Computed values

BaPt2S3 in P41212
functional: r²SCAN
axial strain ε_a (%) at a volume strain of 1%: 0.40
percent expansion of the c axis for 1% volume expansion: 0.20

CrB-type ScSi in Cmcm, -2% uniaxial strain along [010]
functional: HISS
computed energy gap: 0.0 eV
experimental value: unstrained ScSi (Cmcm): band gap = 0 eV (metallic, no gap)

MnFe6Ga in P-6m2
functional: r²SCAN
mean net atomic charge of Mn from Bader analysis: 0.45 e
mean net atomic charge of Fe from Bader analysis: -0.06 e
mean net atomic charge of Ga from Bader analysis: -0.07 e

Nb4Ga2CN in P-3m1, trigonal
functional: r²SCAN
Fermi-level density of states: 0.33 per eV per atom

P4/mmm FePt(001) on Pa-3 PtP2(100)
functional: r²SCAN+rVV10 with HSE06 band edges
remark: this method failed a lab check: a barrier's change between two metals on one substrate
n-type barrier height: 0.99 eV
p-type barrier height: 0.77 eV

ScN in P-6m2, hexagonal
functional: GGA-PBEsol
cell volume per atom: 11 Å³ per atom
experimental value: ScN (Fm-3m): volume = 10.94 Å³/atom (diffraction)

Cs3La2CeSe6 in C2/m, monoclinic
functional: r²SCAN+rVV10
mean atoms-in-molecules (AIM) basin volume for Cs: 39.1 Å³
mean atoms-in-molecules (AIM) basin volume for La: 22.6 Å³
mean atoms-in-molecules (AIM) basin volume for Ce: 21.8 Å³
mean atoms-in-molecules (AIM) basin volume for Se: 40.3 Å³

V2Ga5/GaSb(001) Schottky contact
functional: r²SCAN with HSE06 band edges
remark: this method failed its lab check
n-type barrier height: 0.48 eV
p-type barrier height: 0.06 eV

BaCuTiH6 in F-43m, cubic, -0.5% [111] uniaxial strain
functional: GGA-PBEsol
lattice constant a: 7.550 Å
density ρ: 3.933 g/cm^3
⟨d_NN⟩: 1.936 Å
shortest H–X distance (X in the first shell): 1.830 Å
first-shell H bond distance (max.): 1.954 Å
mean strain normal to the load axis: 0.202 %

Rb4CdBr6 in R-3c
functional: r²SCAN+rVV10
4p orbital population per Rb atom (occupied states): 6.0
occupied Rb 4p band center relative to the valence band maximum: -9.00 eV
4d orbital population per Cd atom (occupied states): 10
occupied Cd 4d band center relative to the valence band maximum: -6.79 eV
4p orbital population per Br atom (occupied states): 5.7
occupied Br 4p band center relative to the valence band maximum: -0.84 eV

Rb2U2PuTe6 in C2/m, monoclinic
functional: r²SCAN+rVV10
cell volume per atom: 41 Å³ per atom

Sc3AlO6 in R-3, rhombohedral
functional: r²SCAN
∂E_g/∂p: 15.1 meV/GPa
computed V(dE_g/dV): -2.93 eV
computed derivative of the smallest direct gap with respect to ln V: -3.13 eV
bulk modulus (K): 193 GPa

LaAuSb2 in P4/nmm, tetragonal
functional: PET-OMat-S (machine-learned potential)
cell volume per atom: 26 Å³ per atom
experimental value: volume = 25.66 Å³/atom (diffraction)

R-3c Ga2O3(01-12) on P-43m Cu3TaS4(110)
functional: r²SCAN+rVV10 with HSE06 band edges
ΔE_v (Ga2O3 relative to Cu3TaS4): -2.41 eV
ΔE_c (Ga2O3 relative to Cu3TaS4): -0.627 eV

AgAuF3 in Pmmn, orthorhombic
functional: r²SCAN
remark: has imaginary modes
wavenumber of the most imaginary phonon mode: -45 cm⁻¹

Zn4NiSe5 in P1, triclinic
functional: r²SCAN
elastic constant C45: -1.2 GPa
elastic constant C46: 0.5 GPa
elastic constant C56: 9.9 GPa

Ag4ZnIn2 in C2/m, monoclinic, (100) surface plane, 11.9 Å thick layer
functional: SG4
work function φ: 3.9 eV

Sr3Cu2Zn2As4 in P-3m1, trigonal, calculated at 300 K
functional: r²SCAN
cutoff frequency for 50% of the phonon heat transport in 100 nm grains: 65 cm⁻¹
cutoff frequency for 90% of the phonon heat transport in 100 nm grains: 135 cm⁻¹

Li7BiS2 in I41md, neutral S vacancy
functional: r²SCAN+rVV10
net moment change per monovacancy (ΔM_vac): 0.00 μ_B

Ca2Nb2O7 in P21, monoclinic, calculated at 600 K
functional: r²SCAN
a-axis lattice thermal conductivity: 2.2 W/m-K
lattice thermal conductivity κ_l in the b direction: 1.7 W/m-K
c-axis lattice thermal conductivity: 1.3 W/m-K

BaGeAs2O8 in C2/m, -3% biaxial strain in the (001) plane
functional: r²SCAN+D3(BJ)-ATM
elastic strain energy: 16.25 meV/atom
mean in-plane stress (negative in compression): -6.499 GPa

B4AsN3 in P-43m, cubic
functional: GGA-PBEsol
BN–BAs mixing energy (F-43m endmembers as reference): 671.8 meV/atom

CdHg3Te4 in R3m, rhombohedral, under 2 GPa pressure
functional: r²SCAN+D3(BJ)-ATM
cell volume per atom: 33 Å³ per atom

CdFeCr4S8 in F-43m, cubic
functional: r²SCAN
Fe–S nearest-neighbor distance: 2.35 Å
Cr–S nearest-neighbor distance: 2.40 Å
Cd–S nearest-neighbor distance: 2.46 Å